{"compound": "Ba₃Hf₂O₇", "space_group": "No. 139", "system": "evaluated at temperature T = 300 K", "method": "r2SCAN meta-GGA", "median phonon MFP for thermal transport [nm]": 17, "median speed of heat-carrying phonons [km s⁻¹]": 2.7, "median τ of heat-carrying phonons [ps]": 7.5}
{"compound": "SrLa₂Ni", "space_group": "No. 12", "method": "r2SCAN meta-GGA", "energy above hull (E_hull) [meV/atom]": 76, "crystal binding energy relative to isolated atoms [eV per atom]": 3.66, "crystallographic density Dx [g/cc]": 4.66}
{"compound": "LaYIr₂P₂O₂", "space_group": "No. 99", "method": "r2SCAN meta-GGA", "Fermi-level DOS including spin-orbit effects [per eV per atom]": 0.26, "E_coh with spin-orbit coupling [eV per atom]": 6.30}
{"compound": "MnRh₃In₂", "space_group": "No. 164", "method": "r2SCAN meta-GGA", "In quadrupolar coupling magnitude [MHz]": 14.8, "highest In NQR frequency [MHz]": 2.46}
{"compound": "CdS", "space_group": "F-43m", "system": "temperature: 300, grain: 50", "method": "Boltzmann equation in PET-MAD, on a structure that the potential relaxed and DFT didn't", "average lattice thermal conductivity at 300 K for a grain size of 50 nm (BTE, machine-learning potential) [W/m·K]": 4.48}
{"compound": "TiV₂GaC₂", "space_group": "No. 194", "method": "phonons alone in r2SCAN, at 300 K", "r2SCAN electron mean free path at 300 K, including any spin-orbit correction [nm]": 8.2, "phonon contribution to the electrical resistivity at 300 K at the r2SCAN level, with any spin-orbit coupling (SOC) correction included [μΩ·cm]": 22.94}
{"compound": "Na5TaO5", "space_group": "C2/c", "system": "at 600 K", "method": "r2SCAN meta-GGA", "phonon frequency at which cumulative κ_lat reaches 50% of the total [cm^-1]": 53, "phonon frequency at which cumulative κ_lat reaches 90% of the total [cm^-1]": 294}
{"compound": "Sc₃Sb₂Te", "space_group": "No. 71", "method": "r2SCAN+rVV10", "enthalpy of formation [eV per atom]": -1.23}
{"compound": "Rb₃Na₂CuF₉", "space_group": "No. 164", "method": "r2SCAN meta-GGA", "net spin moment [Bohr magnetons per atom]": 0.18}
{"compound": "La₂MnPt₄Sb₃", "space_group": "No. 115", "method": "r2SCAN meta-GGA", "Fermi-level DOS including spin-orbit effects [per eV per atom]": 0.44}
{"compound": "SrAgCdF₆", "space_group": "No. 5", "method": "r2SCAN meta-GGA", "electron DOS mass mde [m_e]": 10, "effective density of states in the conduction band at 300 K [cm⁻³]": 8.5e+20, "energy of the next same-spin conduction band above the lowest conduction band [eV]": 2.88, "energy of the opposite-spin conduction band minimum above the CBM [eV]": 2.89, "valence-band hole effective mass [m_e]": 13, "hole density-of-states effective mass [m_e]": 13}
{"compound": "fluorite-type lanthanum dihydride", "space_group": "No. 225", "observed": "density 5.14 g/cm³ (fcc), bulk modulus 66.7 GPa (at room temperature, by high-pressure x-ray diffraction)", "method": "r2SCAN meta-GGA", "shear modulus [GPa]": 36.9, "E-modulus [GPa]": 93.0, "Poisson's ratio": 0.26, "crystallographic density Dx [g/cc]": 5.15, "bulk modulus under hydrostatic loading [GPa]": 64.1, "universal anisotropy factor AU": 0.86}
{"compound": "ScGa₇N₈", "space_group": "No. 8", "method": "r2SCAN meta-GGA", "specific heat c at T = 300 K [J/g·K]": 0.444}
{"compound": "Mg₂Zn₂S₂SeTe", "space_group": "No. 6", "system": "m/n superlattice, m = 2, n = 2", "method": "GGA-PBEsol", "mean atomic volume [A^3/atom]": 23.8}
{"compound": "ScPt", "space_group": "No. 63", "method": "r2SCAN meta-GGA", "real part of the dielectric function at 633 nm": 3.4, "imaginary dielectric function ε2(633 nm)": 18}
{"compound": "K2ScSbTe2S2", "space_group": "P2/m", "method": "vdW-DF2", "remark": "doubtful: it includes the strain energy of another functional's geometry", "enthalpy of mixing ΔH_mix from the P2/m end members K₂ScSbTe₄ and K₂ScSbS₄ [meV/atom]": 86.48}
{"compound": "2H-niobium disulfide", "system": "[1-100]–[0001] shear strain: +4.5%", "method": "rVV10", "min. optical phonon freq. at Γ (imag. as negative) [cm^-1]": 27.22}
{"compound": "HfGeS₃", "space_group": "No. 62", "method": "r2SCAN+rVV10", "hole effective mass along [010] [m_e]": 0.85, "hole eff. mass (a direction) [m_e]": 0.88, "mh* (∥ c) [m_e]": 3.0}
{"compound": "terbium formate (Tb(HCO₂)₃)", "space_group": "No. 160", "system": "(11-20) facet, O termination above H, C and O", "method": "r2SCAN meta-GGA", "vertical relaxation of surface oxygen (negative towards the centre of the slab) [Å]": -0.92}
{"compound": "Hf₂Ti₂Nb₃", "space_group": "No. 166", "method": "r2SCAN meta-GGA", "Ti-site μ_spin magnitude (incl. SOC) [μ_B]": 1.09}
{"compound": "Mn2Sb2O7", "space_group": "Fd-3m", "method": "HSE12", "remark": "not the ground state", "computed maximum bandgap in the neighbourhood of the Fermi energy [eV]": 1.982, "computed highest occupied to lowest unoccupied eigenvalue gap [eV]": 1.982, "highest spin moment of any atom [μ_B]": 4.524}
{"compound": "IrTeO6", "space_group": "R-3", "method": "HSE06 hybrid DFT", "computed direct band gap [eV]": 1.11}
{"compound": "γ-silicon nitride", "space_group": "No. 227", "system": "N_{Si}, Wyckoff position 8a at (0.12, 0.12, 0.12), chemical potentials most favourable to the defect", "method": "r2SCAN with HSE06 band edges", "remark": "further charges may be stable", "E_form at the VBM (q = +1) [eV]": 8.10, "E_form at the VBM (q = 0) [eV]": 10.11, "E_form at the VBM (q = -1) [eV]": 12.56, "E_form at the VBM (q = -2) [eV]": 16.07, "E_form at the VBM (q = -3) [eV]": 20.74}
{"compound": "YCu₂O₄", "space_group": "No. 88", "method": "r2SCAN meta-GGA", "square root of the per-axis mean-square displacement (MSD) of Y at 0 K [Å]": 0.034, "square root of the per-axis mean-square displacement (MSD) of Cu at 0 K [Å]": 0.037, "square root of the per-axis mean-square displacement (MSD) of O at 0 K [Å]": 0.053}
{"compound": "LaMg₂(100) (Fd-3m)/magnesium oxide (100) (Fm-3m) interface", "method": "r2SCAN+rVV10", "minimum interfacial distance [Å]": 2.05, "interface dipole (ID) [eV]": 1.39}
{"compound": "Sc2CoIr5B2", "space_group": "P4/mbm", "method": "r2SCAN meta-GGA", "shortest Ir–B distance [Å]": 2.17, "shortest Co–Ir distance [Å]": 2.61, "shortest Sc–B distance [Å]": 2.62}
{"compound": "TlYTe₂", "space_group": "No. 166", "method": "r2SCAN+rVV10", "enthalpy of formation [eV per atom]": -1.24}
{"compound": "TlMnF₆", "space_group": "No. 2", "method": "r2SCAN+U", "average spin moment per Mn atom including induced moments [μ_B]": 4}
{"compound": "Co₂VTe₃", "space_group": "No. 11", "method": "r2SCAN+rVV10", "V-site μ_spin magnitude (incl. SOC) [μ_B]": 1.32}
{"compound": "Pb₂Ti₃O₈", "space_group": "No. 12", "system": "(1 1 0) facet, 10.6 Å thick film", "method": "HISS", "computed band-gap energy [eV]": 4.35}
{"compound": "Cs3IO5", "space_group": "Cmcm", "system": "interstitial O, in equilibrium with the phases into which the crystal would decompose", "method": "r2SCAN with HSE06 band edges", "E_form at the VBM (q = -1) [eV]": 3.19, "E_form at the VBM (q = -2) [eV]": 5.83}
{"compound": "AlPoCl", "space_group": "No. 58", "method": "r2SCAN shifted to the HSE06 gap+SOC", "a-axis refractive index at 589 nm": 2.57, "refractive index for 589 nm light polarised parallel to the b-axis": 2.37, "n (E ∥ c, λ = 589 nm)": 2.96}